formula	static permittivity (measured)
Bi2O2Se (I4/mmm, along c)	150
Sr3LaNb3O12 (R-3)	36